Computed values

CoFeGe2O6 (C2/c) was studied in r²SCAN+U, where its electron effective mass at 8° from the c axis equals 0.34 m0 and its electron effective mass perpendicular to that direction equals 0.38 m0.

Within r2SCAN, LaNi2Ga2 (I4/mmm) is found to have a V_zz at the La nucleus of 9.03 ×10²¹ V/m², a η_Q(La) of 0.00, a La quadrupolar coupling constant C_Q (absolute value) of 45.0 MHz, a highest zero-field quadrupole resonance frequency of the La nuclei of 9.64 MHz, a V_zz at the Ni nucleus of -1.78 ×10²¹ V/m² and a η_Q(Ni) of 0.00.

cubic K(110) with a cubic LaMg2(110) overlayer was studied in r²SCAN+rVV10, where its work per unit area to separate the interface into two free surfaces equals 0.719 J m⁻², its minimum atom–atom distance between film and substrate equals 3.62 Å and its work function difference (LaMg2 minus K) equals 1.25 eV.

Within rev-vdW-DF2, L12 PtFe3 (Pm-3m) is found to have a density of states within about 0.4 eV of the Fermi energy of 1.213 states/eV per atom, a spin polarization near E_F of -45.04 % and a max. atomic spin moment m_s of 2.682 μB. In the lab, it shows an ordered moment of 2.7 μB (for Fe).

Within r2SCAN, WGd2O6 (P2/c) is found to have an average frequency weighted by the Gd partial VDOS of 137 cm⁻¹, an average frequency weighted by the W partial VDOS of 198 cm⁻¹ and an average frequency weighted by the O partial VDOS of 443 cm⁻¹.

Within HSE06 + spin-orbit coupling, p-type carriers in Sr5Ge2N6 (C2/c) is found to have a (S²σ/τ)_max at room temperature of 6.9 ×10¹⁰ W/(m K² s).

Within r²SCAN+rVV10, ThLaN2I (P21/m) is found to have an elastic modulus c46 of -17.3 GPa.

C24H32CdN4O14S2 (P-1) was studied in r²SCAN+rVV10, where its number of electrons in occupied 2p states per C atom equals 2.8, its normalized first moment of the occupied C 2p projected density of states about the VBM equals -4.73 eV, its number of electrons in occupied 2p states per O atom equals 4.9, its normalized first moment of the occupied O 2p projected density of states about the VBM equals -3.42 eV, its number of electrons in occupied 3p states per S atom equals 1.5 and its normalized first moment of the occupied S 3p projected density of states about the VBM equals -6.84 eV.

Ti2RhPdAl2 (P-6m2) was studied in r2SCAN, where its theoretical density equals 6.66 g/cm^3.

Bi2HoO4Cl (P4/mmm) (at 300 K) was studied in r2SCAN, where its frequency below which phonons contribute 50% of κ_L equals 61 cm⁻¹ and its frequency below which phonons contribute 90% of κ_L equals 310 cm⁻¹.

P3BrCl14 (I4/m) was studied in r²SCAN+rVV10, where its formation energy equals -0.80 eV atom⁻¹.

Ca2Ag5Zn4 (Fmmm) was studied in r2SCAN, where its partial DOS of Ca 3d states at E_F per eV and Ca atom equals 0.49, its partial DOS of Ag 4d states at E_F per eV and Ag atom equals 0.046 and its partial DOS of Zn 3d states at E_F per eV and Zn atom equals 0.005.

Within r2SCAN, Ca2IrZn7 (P-4m2) is found to have a V_zz at the Ca nucleus of 0.25 ×10²¹ V/m², a η_Q(Ca) of 0.83, a Ca quadrupolar coupling constant C_Q (absolute value) of 0.249 MHz and a highest zero-field quadrupole resonance frequency of the Ca nuclei of 0.049 MHz.

AmSr2SbO6 (P21/c) was studied in r2SCAN, where its energy above the hull (EAH) equals 0.0 meV per atom, its energy of cohesion equals 5.28 eV atom⁻¹, its theoretical density equals 7.19 g/cm^3 and its DFT+SOC formation energy equals -2.742 eV atom⁻¹.

Within r2SCAN, NbTa4B6 (Cmmm) is found to have a L* value of 78, an a* coordinate in CIELAB color space of 0.00, a colour coordinate b* of 5 and a CIELAB chroma C* of 5.

Within r²SCAN+rVV10 with HSE06 band edges, Pt3Sn(111)/single-layer MoSe2 (remark: this method failed a lab check: a barrier's change between two contacts, against spectra) is found to have an n-type barrier height of 0.828 eV and a p-type barrier height of 0.977 eV.